Calculated properties

Li3Er2ScSe6 [C2/m, monoclinic]
functional: r2SCAN shifted to the HSE06 gap
refractive index n (λ → ∞): 2.51
ε∞: 6.28
RI at 589 nm: 2.70
double refraction at long wavelengths: 0.128
birefringence Δn at 589 nm: 0.186
photon energy at which the direct absorption coefficient reaches 1 μm⁻¹: 3.20 eV

VNi7 [P-6m2, hexagonal]
functional: DFT (r2SCAN)
mass per unit volume: 8.99 g/cm3

C10H6N4O4 [Fmmm, orthorhombic]
functional: vdW-DF3-opt1
volume: 9.2 A^3/atom
expt.: volume = 9.86 Å³/atom (293 K, diffraction)

Ba2LaMnSe5 [Cmc21, orthorhombic]
functional: r2SCAN+rVV10
bulk modulus B: 40 GPa

InSb [R3m, rhombohedral], on the lattice of BiSb
functional: DFT-PBEsol
bulk modulus B: 23 GPa
expt.: unstrained InSb (zincblende, F-43m): bulk modulus = 47.4 GPa

CeY3S6 [P21/m, monoclinic]
functional: hybrid DFT (HSE06)
calculated Eg^dir: 1.88 eV

Bi10Te3 [R-3m, rhombohedral]
functional: r2SCAN+rVV10
mass per unit volume: 8.94 g/cm3
E_hull (compound itself excluded from the hull): 6 meV per atom
energy of cohesion: 2.64 eV atom⁻¹
density of states at the Fermi energy: 0.06 per eV per atom

As3P [Pmm2, orthorhombic]
functional: DFT (r2SCAN)
DOS at the Fermi level: 0.063 per eV per atom